Simulation summary

[DFT-r2SCAN] (001) BaSi surface [Cmcm], BaSi termination above BaSi: shift of the outer Ba atoms toward the vacuum, relative to the slab midplane = 0.33 Å, shift of the outer Si atoms toward the vacuum, relative to the slab midplane = -0.12 Å
[DFT-r2SCAN] Ca3WN3 [Cmcm]: product of resistivity and electron mean free path along the least favourable axis = 66.7 ×10⁻¹⁶ Ω m², transport spin polarization Pt = 36 %
[DFT (LDA)] rock salt PuSb, (001) in-plane biaxial strain of +2.25%, no out-of-plane cell relaxation: density of electronic states g(E) within roughly 0.2 eV on either side of the Fermi level = 4.877 states/eV per atom, avg. Fermi velocity vF = 0.587 10⁵ m/s, DOS spin polarization near EF = 97.45 %, largest on-site spin moment = 4.816 Bohr magnetons, E_strain = 17.17 meV per atom, average in-plane stress (σxx + σyy)/2 (tensile > 0) = 3.888 GPa; vs expt.: PuSb (Fm-3m): ordered moment 0.75 μB (for Pu, at a low temperature, by neutron diffraction, on a single crystal)
[MACE-MPA-0 (machine-learned potential)] CrCuTe4 [P2/m], (100)-plane biaxial strain: -3%: lowest zone-center optical phonon frequency (negative if imaginary) = 47.53 cm-1